| Formula | Symmetry | System | Theory | Result | expt. |
|---|---|---|---|---|---|
| orthorhombic aluminium tungstate | - | - | PBE+U | elastic stiffness coefficient c33 135 GPa; elastic stiffness coefficient c44 48.2 GPa; elastic stiffness coefficient c66 34.9 GPa | - |
| InPbS3 | No. 162 | - | rVV10 | elastic stiffness coefficient c33 29.63 GPa; elastic stiffness coefficient c44 4.80 GPa; Poisson's ratio (Hill) 0.333 | - |
| AgS2Sc | No. 113 | - | HSE12s | elastic stiffness coefficient c33 120.0 GPa; elastic stiffness coefficient c44 38.68 GPa; maximum phonon frequency at Γ (simulation cell) 317.1 cm⁻¹; Poisson's ratio (Hill) 0.295; longitudinal sound velocity v_l (polycrystalline) 5.112 km s⁻¹; transverse sound velocity v_t of the polycrystalline aggregate 2.754 km s⁻¹ | - |
| Ag2CuGeTe4 | No. 121 | - | DFT-PBEsol | elastic stiffness coefficient c33 73.16 GPa; elastic stiffness coefficient c44 21.37 GPa; Poisson's ratio (Hill) 0.381; longitudinal sound velocity v_l (polycrystalline) 3.379 km s⁻¹; transverse sound velocity v_t of the polycrystalline aggregate 1.481 km s⁻¹; Debye characteristic temperature from elastic data 163.1 K | - |
| Bi2CaO6Sn | No. 146 | - | hybrid DFT (HSE06) | elastic stiffness coefficient c33 81.28 GPa; elastic stiffness coefficient c44 28.09 GPa; Poisson's ratio (Hill) 0.290; longitudinal sound velocity v_l (polycrystalline) 3.648 km s⁻¹; transverse sound velocity v_t of the polycrystalline aggregate 1.985 km s⁻¹; Debye characteristic temperature from elastic data 267.1 K | - |
| Co3Ta | No. 139 | - | DFT (r2SCAN) | elastic stiffness coefficient c33 407.6 GPa; elastic stiffness coefficient c44 173.8 GPa; Poisson's ratio (Hill) 0.277; longitudinal sound velocity v_l (polycrystalline) 5.994 km s⁻¹; transverse sound velocity v_t of the polycrystalline aggregate 3.331 km s⁻¹; Debye characteristic temperature from elastic data 486.2 K | - |
| BaBiMoO6 | No. 149 | - | DFT-PBEsol | elastic stiffness coefficient c33 69.96 GPa; elastic stiffness coefficient c44 22.82 GPa; Poisson's ratio (Hill) 0.354; longitudinal sound velocity v_l (polycrystalline) 4.175 km s⁻¹; transverse sound velocity v_t of the polycrystalline aggregate 1.987 km s⁻¹; Debye characteristic temperature from elastic data 261.9 K | - |
| CuGeTi | No. 129 | - | DFT-PBEsol | elastic stiffness coefficient c33 258.6 GPa; elastic stiffness coefficient c44 69.59 GPa; direction-averaged Drude plasma frequency 4.206 eV; Drude plasma frequency for light polarized in the basal plane 4.127 eV; unscreened plasma frequency along c 4.361 eV; bulk resistivity × MFP, directional mean 12.95 10⁻¹⁶ Ω m² | - |
| AgAl2Au2La | No. 164 | - | DFT-PBEsol | elastic stiffness coefficient c33 122.5 GPa; elastic stiffness coefficient c44 39.07 GPa; direction-averaged Drude plasma frequency 4.979 eV; Drude plasma frequency for light polarized in the basal plane 5.570 eV; unscreened plasma frequency along c 3.513 eV; bulk resistivity × MFP, directional mean 12.99 10⁻¹⁶ Ω m² | - |
| barium tungsten oxide | No. 141 | - | hybrid DFT (HSE06) | elastic stiffness coefficient c33 129.7 GPa; elastic stiffness coefficient c44 16.15 GPa; Poisson's ratio (Hill) 0.368; longitudinal sound velocity v_l (polycrystalline) 3.695 km s⁻¹; transverse sound velocity v_t of the polycrystalline aggregate 1.690 km s⁻¹; Debye characteristic temperature from elastic data 211.1 K | - |
| zinc blende mercuric telluride | - | - | BLYP | elastic stiffness coefficient c33 35.3 GPa; elastic stiffness coefficient c44 16.9 GPa; elastic stiffness coefficient c66 16.9 GPa | C44 22.2 GPa |
| CaIrRuSn2 | No. 119 | - | DFT-PBEsol | elastic stiffness coefficient c33 156.8 GPa; elastic stiffness coefficient c44 22.05 GPa; Poisson's ratio (Hill) 0.365; longitudinal sound velocity v_l (polycrystalline) 4.013 km s⁻¹; transverse sound velocity v_t of the polycrystalline aggregate 1.851 km s⁻¹; Debye characteristic temperature from elastic data 223.6 K | - |
| AlIn2PSb2 | No. 119 | - | DFT-PBEsol | elastic stiffness coefficient c33 77.38 GPa; elastic stiffness coefficient c44 33.71 GPa; Poisson's ratio (Hill) 0.286; hardness (Vickers, empirical estimate) 3.986 GPa; longitudinal sound velocity v_l (polycrystalline) 4.211 km s⁻¹; transverse sound velocity v_t of the polycrystalline aggregate 2.305 km s⁻¹ | - |
| AlB2LuO6 | No. 148 | - | DFT-PBEsol | elastic stiffness coefficient c33 229.7 GPa; elastic stiffness coefficient c44 81.71 GPa; median optical transition energy 11.25 eV; Poisson's ratio (Hill) 0.285; longitudinal sound velocity v_l (polycrystalline) 7.403 km s⁻¹; transverse sound velocity v_t of the polycrystalline aggregate 4.062 km s⁻¹ | - |
| BaMn2P2 | No. 139 | - | rVV10 | elastic stiffness coefficient c33 118 GPa; elastic stiffness coefficient c44 47.2 GPa; elastic stiffness coefficient c66 77.0 GPa | - |
| mullite-type Bi2Ga4O9 | - | - | hybrid DFT (HSE06) | elastic stiffness coefficient c33 220 GPa; elastic stiffness coefficient c44 68.5 GPa; elastic stiffness coefficient c66 77.0 GPa | - |
| titanium tin carbide MAX phase | - | - | PBE+D3 | elastic stiffness coefficient c33 285 GPa; elastic stiffness coefficient c44 110 GPa; elastic stiffness coefficient c66 99.2 GPa | - |
| ordered Ga0.875Al0.125Te | No. 156 | - | r2SCAN+D3(BJ) | elastic stiffness coefficient c33 27.80 GPa; elastic stiffness coefficient c44 8.59 GPa; Poisson's ratio (Hill) 0.231 | - |
| Mo2BC | Cmcm | - | RPBE | elastic stiffness coefficient c33 541 GPa; elastic stiffness coefficient c44 168 GPa; elastic stiffness coefficient c66 172 GPa | - |
| potassium tantalum oxide | No. 221 | - | r2SCAN+rVV10 | elastic stiffness coefficient c33 474 GPa; elastic stiffness coefficient c44 108 GPa; elastic stiffness coefficient c66 108 GPa | C44 99 GPa (cubic perovskite, single crystal, Brillouin scattering) |
| LaMnNbO6 | P312 | - | DFT-PBEsol | elastic stiffness coefficient c33 179.9 GPa; elastic stiffness coefficient c44 52.89 GPa; maximum site-projected spin moment 2.511 μB; Poisson's ratio (Hill) 0.340; longitudinal sound velocity v_l (polycrystalline) 6.374 km s⁻¹; transverse sound velocity v_t of the polycrystalline aggregate 3.137 km s⁻¹ | - |
| Ga2Hf6Ni | No. 189 | - | DFT-PBEsol | elastic stiffness coefficient c33 200.2 GPa; elastic stiffness coefficient c44 75.11 GPa; Poisson's ratio (Hill) 0.282 | - |
| NiSi3Zr2 | No. 194 | - | hybrid DFT (HSE06) | elastic stiffness coefficient c33 374.4 GPa; elastic stiffness coefficient c44 94.14 GPa; Poisson's ratio (Hill) 0.240; longitudinal sound velocity v_l (polycrystalline) 7.118 km s⁻¹; transverse sound velocity v_t of the polycrystalline aggregate 4.161 km s⁻¹; Debye characteristic temperature from elastic data 562.6 K | - |
| CsFrNaSb | No. 164 | - | DFT-PBEsol | elastic stiffness coefficient c33 11.50 GPa; elastic stiffness coefficient c44 8.29 GPa; Poisson's ratio (Hill) 0.244; longitudinal sound velocity v_l (polycrystalline) 2.096 km s⁻¹; transverse sound velocity v_t of the polycrystalline aggregate 1.220 km s⁻¹; Debye characteristic temperature from elastic data 113.3 K | - |
| Bi2CdZn2 | No. 164 | - | DFT-PBEsol | elastic stiffness coefficient c33 77.32 GPa; elastic stiffness coefficient c44 11.68 GPa; Poisson's ratio (Hill) 0.390; longitudinal sound velocity v_l (polycrystalline) 2.723 km s⁻¹; transverse sound velocity v_t of the polycrystalline aggregate 1.158 km s⁻¹; Debye characteristic temperature from elastic data 132.7 K | - |
| Pd3S5Se | No. 146 | - | rVV10 | elastic stiffness coefficient c33 52.03 GPa; elastic stiffness coefficient c44 23.37 GPa; Poisson's ratio (Hill) 0.286 | - |
| CoNi2Si4 | No. 166 | with the lattice vectors of PtNi2Si4 | DFT-PBEsol | elastic stiffness coefficient c33 269.5 GPa; elastic stiffness coefficient c44 86.42 GPa; Poisson's ratio (Hill) 0.293; longitudinal sound velocity v_l (polycrystalline) 6.441 km s⁻¹; transverse sound velocity v_t of the polycrystalline aggregate 3.487 km s⁻¹; Debye characteristic temperature from elastic data 486.6 K | - |
| Fe4LaSb12 | No. 204 | - | PBE+D3 | elastic stiffness coefficient c33 215 GPa; elastic stiffness coefficient c44 49.1 GPa; elastic stiffness coefficient c66 49.1 GPa | - |
| MgScTi | No. 129 | - | DFT-PBEsol | elastic stiffness coefficient c33 87.19 GPa; elastic stiffness coefficient c44 57.14 GPa; direction-averaged Drude plasma frequency 3.339 eV; Drude plasma frequency for light polarized in the basal plane 3.820 eV; unscreened plasma frequency along c 2.067 eV; bulk resistivity × MFP, directional mean 14.46 10⁻¹⁶ Ω m² | - |
| C3GaTa4 | No. 194 | - | hybrid DFT (HSE06) | elastic stiffness coefficient c33 394.1 GPa; elastic stiffness coefficient c44 189.8 GPa; Poisson's ratio (Hill) 0.242 | - |
| wurtzite magnesium sulphide | No. 186 | - | DFT (r2SCAN) | elastic stiffness coefficient c33 87.55 GPa; elastic stiffness coefficient c44 20.01 GPa; Poisson's ratio (Hill) 0.343; longitudinal sound velocity v_l (polycrystalline) 6.519 km s⁻¹; transverse sound velocity v_t of the polycrystalline aggregate 3.184 km s⁻¹; Debye characteristic temperature from elastic data 376.2 K | - |
| Cr | Im-3m | - | DFT (LDA) | elastic stiffness coefficient c33 571 GPa; elastic stiffness coefficient c44 105 GPa; elastic stiffness coefficient c66 105 GPa | C44 100.8 GPa (single crystal, 300 K) |